First-principles data

formula, symmetry, system, method, remark, result, measured
La₂TiVS₆, No. 14, -, DFT-r2SCAN, -, bulk elastic modulus 83 GPa, -
YScTe₂, No. 160, -, r²SCAN+rVV10, -, ΔH_f -1.4 eV atom⁻¹, -
CaTc₂F₁₁, No. 140, -, DFT-r2SCAN, -, μ_0M_s 0.29 T; Fermi-level spin polarization 100 %, -
Sc₅Pt₄Au, No. 123, -, DFT-r2SCAN, -, g(E_F) 0.58 per eV per atom, -
AuAlSe₂, No. 84, lattice parameters set to AgAlSe₂ values, GW (G0W0@r²SCAN), -, computed lowest direct band-gap energy E_dir 4.552 eV, -
Tl₄WO₅, No. 79, -, DFT-r2SCAN, doubtful, hole conductivity effective mass (directional harmonic mean) 0.728 mₑ, -
KAg₃Te₂, No. 12, -, r²SCAN+rVV10, -, volume per atom 27 Å3/atom, volume 27.66 Å³/atom (diffraction)
Na₃Bi₂ScSe₆, No. 12, -, r²SCAN+rVV10, -, magnitude of the Sc quadrupole coupling constant 0.346 MHz; highest zero-field quadrupole resonance frequency of the Sc nuclei 0.070 MHz, -
In₂ScB₂N₅, No. 8, lattice parameters set to In₂AlB₂N₅ values, LAK, -, computed lowest direct band-gap energy E_dir 2.168 eV, -
CuPdP₂O₇, No. 5, -, DFT-r2SCAN, -, electron effective mass in a direction tilted 24 degrees from the perpendicular to the ab plane 2.8 mₑ; effective electron mass in the b direction 5.2 mₑ, -
SrAuIn, Pnma, -, DFT-r2SCAN, -, wavelength at the reflectance minimum 650 nm; reflectance R(λ_dip) 52 %, -
SrPdIrO6, P-31c, -, DFT-r2SCAN, -, net magnetic moment μ 0.0 μB/atom, -